Simulation summary

defect chalcopyrite HgAl$_{2}$S$_{4}$, for T = 600 K
functional: r2SCAN
size of cubic forces relative to harmonic forces in per cent for classical thermal motion: 26
percent of heat-carrying phonon scattering due to four-phonon processes: 31
Wigner coherence term as a percentage of total κ$_{L}$: 15

potassium tantalum chloride (K$_{2}$Ta$_{3}$Cl$_{9}$) (space group C2/m)
functional: r2SCAN+rVV10
average atomic basin volume of potassium from Bader analysis: 21.4 Å^3
average atomic basin volume of tantalum from Bader analysis: 13.8 Å^3
average atomic basin volume of chlorine from Bader analysis: 29.0 Å^3

orthorhombic KNbO$_{3}$
functional: HSE06
theoretical band-gap energy: 3.42 eV

scandium indium zirconium selenide (Sc$_{3}$In$_{3}$ZrSe$_{8}$) (space group R-3m), magnesium atom occupying a scandium lattice site
functional: HSE06
E(0/-) - E$_{VBM}$: 0.00 eV
E$_{CBM}$ - E(0/-): 0.29 eV

nickel copper gold nitride (Ni$_{2}$CuAuN) (space group P4/mmm)
functional: r2SCAN
resistivity × MFP, worst axis: 24.3 ×10⁻¹⁶ Ω m²

rhombohedral Ni$_{3}$Se$_{2}$ (space group R32)
functional: N12
formation energy from the elements: -0.33 eV atom⁻¹
experiment: formation enthalpy = -179.5 kJ/mol (298.15 K, direct reaction calorimetry)

Y3InO6 (space group Ia-3)
functional: HSEsol
theoretical smallest direct band-gap energy E$_{g}$,dir: 4.05 eV
ρ: 5.63 g/cm3
formation energy with respect to competing phases: 30 meV/atom
experiment: Y1.5In0.5O3 (alloy, Ia-3): band gap = 4.7 eV (film, UV-vis transmission)

strontium magnesium oxide (SrMg$_{2}$O$_{3}$) (space group Immm), for T = 300 K
functional: r2SCAN
κ$_{ph}$ ∥ a: 10 W/m·K
lattice thermal conductivity along the b axis: 14 W/m·K
κ$_{ph}$ ∥ c: 9.4 W/m·K

mercury zinc telluride (Hg$_{2}$ZnTe$_{3}$) (space group Cc), n-type carriers
functional: HSE06 + spin-orbit coupling
S (600 K, doping 1e+18 cm⁻³): -194 μV K⁻¹
S (600 K, doping 1e+19 cm⁻³): -77 μV K⁻¹

glassy LaO (atomic ratio La:O = 40:60), tin atom occupying a lanthanum site, site average
functional: HSE06
remark: this method failed its lab check; a learned potential made the glass
E(+/0) - E$_{VBM}$: 3.53 eV
E$_{CBM}$ - E(+/0): 1.23 eV
E(0/-) - E$_{VBM}$: 2.15 eV
E$_{CBM}$ - E(0/-): 2.61 eV
E(+/-) - E$_{VBM}$: 2.84 eV
E$_{CBM}$ - E(+/-): 1.92 eV

SbO$_{2}$F (space group Cc)
functional: r2SCAN
remark: signs depend on the cell's orientation
r31 Pockels coefficient: -1.94 pm/V
r11 Pockels coefficient: -1.90 pm/V
r33 Pockels coefficient: -1.73 pm/V
r53 Pockels coefficient: -0.98 pm/V
r21 Pockels coefficient: -0.92 pm/V
r62 Pockels coefficient: 0.52 pm/V

silver titanium sulfide (Ag$_{3}$TiS$_{4}$) (space group I-42m)
functional: r2SCAN
spectral reflectance R(λ) at 450 nm: 30 %
spectral reflectance R(λ) at 550 nm: 27 %
spectral reflectance R(λ) at 633 nm: 22 %
spectral reflectance R(λ) at 650 nm: 21 %

Ga4AlBN4Sb2 (space group Cm)
functional: HSE06
density of electronic states g(E) within roughly 0.4 eV on either side of the Fermi level: 0.109 states/eV per atom

4H-SiC, strontium atom occupying a silicon lattice site, 2a site at (0, 0, 0)
functional: HSE06
E(2+/+) - E$_{VBM}$: 0.35 eV
E$_{CBM}$ - E(2+/+): 2.79 eV
E(+/0) - E$_{VBM}$: 0.81 eV
E$_{CBM}$ - E(+/0): 2.33 eV
E(0/-) - E$_{VBM}$: 1.20 eV
E$_{CBM}$ - E(0/-): 1.95 eV

nickel palladium oxide (NiPd$_{2}$O$_{3}$) (space group P4$_{2}$/mmc)
functional: r2SCAN+U
V/N: 12.0 Å³ per atom

Sc2ZnGeO5 (space group P3m1)
functional: revTPSS
remark: doubtful: it includes the strain energy of another functional's geometry
formation energy from the elements: -2.30 eV atom⁻¹

intermetallic Ni$_{3}$Cu (space group R-3m)
functional: r2SCAN
visible transmittance T$_{vis}$ at a film thickness of 10 nm: 21 %
width of the photon-energy range with hyperbolic dispersion: 0.00 eV
⟨ε$_{2}$^inter⟩ (800–2500 nm): 32

ScAlTeO$_{6}$ (space group P-31c), scandium monovacancy, in the growth regime where the defect forms most readily
functional: r2SCAN with HSE06 band edges
defect formation energy at the valence band maximum (q = +2): 5.47 eV
defect formation energy at the valence band maximum (q = +1): 6.44 eV
defect formation energy at the valence band maximum (q = -2): 10.73 eV
defect formation energy at the valence band maximum (q = -3): 12.86 eV

La$_{3}$Co$_{2}$B$_{2}$N$_{3}$ (101) (space group I4/mmm), terminated by half a plane of N over La and Co
functional: r2SCAN
work function φ: 2.78 eV

Heusler MnCo$_{2}$Si (space group Fm-3m)
functional: HSE06
density of electronic states g(E) within roughly 0.2 eV on either side of the Fermi level: 0.227 states/eV per atom
spin polarisation in the vicinity of the Fermi level: 53.11 %
maximum atom-resolved spin moment: 3.475 Bohr magnetons
experiment: ordered moment = 3.57 μB (Heusler, for Mn)

Pb$_{2}$CGe (space group I-42d)
functional: MS2
remark: doubtful: it includes the strain energy of another functional's geometry
formation energy from the elements: 0.99 eV atom⁻¹

orthorhombic-I HfO$_{2}$, Hf 4f7/2 photoelectron line
functional: HSE06
electron binding energy with the valence band edge E$_{v}$ taken as zero: 13.55 eV

intermetallic YbNiGa$_{4}$ (space group Cmcm)
functional: r2SCAN
volume-specific absorption cross-section σ$_{abs}$/V of a small sphere in H₂O (400–700 nm): 12 μm²/μm³
volume-specific absorption cross-section σ$_{abs}$/V of a small sphere in H₂O (700–1350 nm): 3.6 μm²/μm³

intermetallic NbTi$_{2}$Mo$_{5}$ (space group I4/mmm), constrained to the NbW$_{2}$Mo$_{5}$ lattice
functional: PBEsol
density of electronic states g(E) within roughly 0.2 eV on either side of the Fermi level: 1.030 states/eV per atom